Computed values

Within r2SCAN+U+rVV10, LiWCl6 [P1] is found to have a cell volume per atom of 23.4 Å3/atom. Experimentally, LiWCl6 (R3) has a volume of 24.23 Å³/atom (293 K, diffraction).
Within EAM (force field), W3Pd2 [I4/mmm, tetragonal] ((110) biaxial strain, ε = +1%) is found to have a cell volume per atom of 17.0 Å3/atom.